Simulation summary

| Formula | Symmetry | Case | Functional | Result | experiment |
|---|---|---|---|---|---|
| WMo2Co | R-3m | - | DFT (r2SCAN) | D(E) averaged from about 0.2 eV below to about 0.2 eV above EF 0.759 states/eV per atom; Fermi velocity averaged over the Fermi surface 5.035 10⁵ m/s; spin polarization P close to the Fermi level 4.73 %; largest atomic spin magnetic moment 1.702 Bohr magnetons | - |
| Ba2 Mg1 P2 | Ibam | neutral lithium interstitial defect, cell size N_atoms = 30 | DFT (LDA) | calculated widest gap in the density of states around EF 0.804 eV; calculated electronic gap between occupied and empty levels 0.000 eV | - |
| MgPd2Cu | P4/mmm | - | DFT (r2SCAN) | calculated Eg 0.00 eV | - |
| Li2SO4·H2O | P21 | - | DFT (r2SCAN) | b lattice parameter 4.821 Å; cell parameter along the c axis 8.138 Å; β 106.98 degrees | a = 5.448, b = 4.834, c = 8.141 Å (single crystal, 90 K, single-crystal X-ray diffraction, on the paper's own axes) |
| Ga1 Si1 Te1 | R-3m | at T = 600 K | r²SCAN+rVV10 | median phonon group velocity (heat-carrying modes, minimum-κ direction) 0.74 km s⁻¹; median relaxation time of heat-carrying phonons along the lowest-κ direction 48 ps | - |
| chalcopyrite CuGaTe2 | - | - | r²SCAN+rVV10 | Vzz at the Cu nucleus 0.34 ×10²¹ V/m²; EFG asymmetry parameter η at the Cu site 0.00; size of the Cu NMR quadrupolar coupling CQ 1.79 MHz; highest NQR transition frequency for Cu 0.893 MHz; Vzz at the Ga nucleus 0.00 ×10²¹ V/m²; Vzz at the Te nucleus -26.9 ×10²¹ V/m² | - |
| B3 H4 Na3 O8 | Cc | electrons | r²SCAN with spin–orbit coupling | 300 K Seebeck coefficient when doped to 1e+18 carriers per cubic centimeter -417 μV/K; 300 K Seebeck coefficient when doped to 1e+19 carriers per cubic centimeter -225 μV/K; 300 K Seebeck coefficient when doped to 1e+20 carriers per cubic centimeter -75 μV/K | - |
| cubic CdS(110) on an orthorhombic K2SO4(100) substrate, fit 2 | - | - | r²SCAN+rVV10 | work of interfacial separation 0.364 J/m²; shortest distance across the interface 2.23 Å; interface dipole 1.44 eV | - |
| Ge4 Mn1 Rh3 Y2 | P-4m2 | - | DFT (r2SCAN) | shear elastic modulus 39.6 GPa; Young's modulus 108 GPa; Poisson ratio (ν) 0.36; density 7.78 g/cm^3; bulk modulus B 131 GPa; universal elastic anisotropy index 0.25 | - |
| Ag8 Nb1 | I4/mmm | - | PBEsol+SOC | D(E) averaged from about 0.2 eV below to about 0.2 eV above EF 0.705 states/eV per atom | - |
| Ag2 Ca3 Ga7 | R-3m | - | DFT (r2SCAN) | L* 84; a* 0.00; CIELAB b* (+ yellow, − blue) 2; CIELAB chroma C* 2 | - |
| Y2C3 | I-43d | - | DFT (r2SCAN) | Q_LSP (−ε′/ε″) at 633 nm 0.97; solar absorptance at zero transmittance 42 %; VLT (10 nm film) 48 %; mean interband ε″ (800–2500 nm) 41 | - |
| Cu2SbTe2 | P63/mmc | 121Sb Mössbauer spectrum | r²SCAN+rVV10 | isomer shift (IS) at the Sb site relative to InSb -3.64 mm/s; Mössbauer quadrupole coupling of antimony -8.37 mm/s; Vzz at the Sb nucleus 19.1 ×10²¹ V/m²; EFG asymmetry parameter η at the Sb site 0.00 | - |
| Al1 Co1 Cu1 Sc1 | F-43m | - | DFT (r2SCAN) | optical dielectric constant (real part, 633 nm) -2.3; ε2 at 633 nm 16 | - |
| Ca1 Mg2 P2 | Pnma | - | DD-RSH-CAM | calculated minimum direct energy gap less the fundamental gap with the dielectric-dependent range-separated hybrid DD-RSH-CAM 0.27 eV | - |
| Bi1 La2 O2 | Cmce | - | r²SCAN+rVV10 | Debye-averaged speed of sound 2.35 km s⁻¹; fastest elastic wave speed in any crystal direction 4.20 km s⁻¹; minimum acoustic velocity v_min over all propagation directions 1.71 km s⁻¹; polycrystalline specific acoustic impedance ρv_L 27.5 MRayl; minimum lattice thermal conductivity at 300 K (Cahill model) 0.52 W/m·K | - |